compound, symmetry, system, method, remark, result, measured
CaPd2Sn2, P4/nmm, -, DFT-r2SCAN, -, interband ε2 at 0.5 eV 50; interband ε2 at 0.75 eV 59; interband ε2 at 1 eV 33; interband ε2 at 1.25 eV 28; interband ε2 at 1.5 eV 19; interband ε2 at 2 eV 8.4, -
Mo2Se3S, P3m1, holes, HSE06 + SOC, -, highest power factor normalised by the relaxation time at room temperature with a Seebeck coefficient of magnitude no less than 100 microvolts per K 3.8 ×10¹⁰ W/(m K² s), -
HfLi3Se8Y3, No. 166, -, DFT-r2SCAN, -, calculated minimum vertical band gap in the presence of SOC 1.57 eV, -
CaNi(SO4)2, C2/m, -, r2SCAN+U, -, nearest-neighbour bond length d(S–O) 1.45 angstrom; nearest-neighbour bond length d(Ni–O) 2.00 angstrom; nearest-neighbour bond length d(Ca–O) 2.37 angstrom, -
niobium disulfide (NbS2), No. 166, under 0.5 GPa pressure, r2SCAN+D3(BJ), without LO-TO splitting, highest-frequency Γ mode without LO–TO splitting 404 cm^-1, "NbS2 (3-layer polytype, R3m) at ambient pressure: highest zone-centre phonon = 450 cm⁻¹ (Raman spectroscopy)"
(H3O)Cl·H2O, No. 14, -, r2SCAN+rVV10, -, elastic constant C11 22.4 GPa; elastic constant C12 12.9 GPa; elastic constant C13 18.3 GPa; elastic constant C22 33.3 GPa; elastic constant C23 18.1 GPa; elastic constant C33 40.4 GPa, -
Mn2O5Sr2, No. 55, -, "HSE06, on the structure from r2SCAN", -, high-frequency relative permittivity 4.89, -
amorphous 56.2Al2O3–34.3B2O3–9.5SiO2 (mol%), -, -, r2SCAN with HSE06's shift, a learned potential made the glass, calculated Tauc optical gap 6.562 eV; n (λ = 633 nm) 1.606, -
AgBa6P2, No. 162, -, r2SCAN+rVV10, -, number of interstitial electrons per formula unit 0.43, -
MoO7Te2, No. 14, -, DFT-HSE06, -, calculated direct band gap 4.10 eV; calculated electronic band gap Eg with SOC included 4.02 eV; calculated minimum vertical band gap in the presence of SOC 4.08 eV, -
Al9Ca2Sr3, No. 166, -, DFT-r2SCAN, -, Bader partial charge averaged over Sr sites 1.24 e; Bader partial charge averaged over Ca sites 1.29 e; Bader partial charge averaged over Al sites -0.70 e, -
AsCu2PdSe4, No. 82, -, DFT-r2SCAN, -, mean imaginary part of the interband dielectric function from 800 to 2500 nm 18, -